DFT results

Compound; Symmetry; measured; Theory; Atomic volume [Å³ per atom]
HfTaCN; P3m1, trigonal; -; PW91; 11.5
NiAuZn2; Fm-3m; -; r²SCAN; 13.6
1T-HfS2; P-3m1; -; r2SCAN+D4; 22.8
LaCu2; P6/mmm, hexagonal; volume 20.81 Å³/atom (diffraction); r²SCAN; 20.6